Values from experiment

compound	unit cell volume (experimental) [Å³]
AmI2 (P21/c, 12 atoms per cell, diffraction)	500
HgIBr (alloy, Cmc21, Z = 4, 299 K, single-crystal X-ray diffraction)	448
YCoFe3B (CeCo4B type, P6/mmm, 12 atoms per cell, 298 K)	155
AgGaS2 (I-42d, Z = 4, X-ray diffraction)	342
MoTe2 (2H, P63/mmc, 6 atoms per cell, XRD)	150
BN (hexagonal, graphite-like, P63/mmc, 4 atoms per cell)	36
InMnBr3 (Pnma, 20 atoms per cell)	578
GaTa4Se8 (F-43m, Z = 4, single crystal, 90 K, single-crystal X-ray diffraction)	1110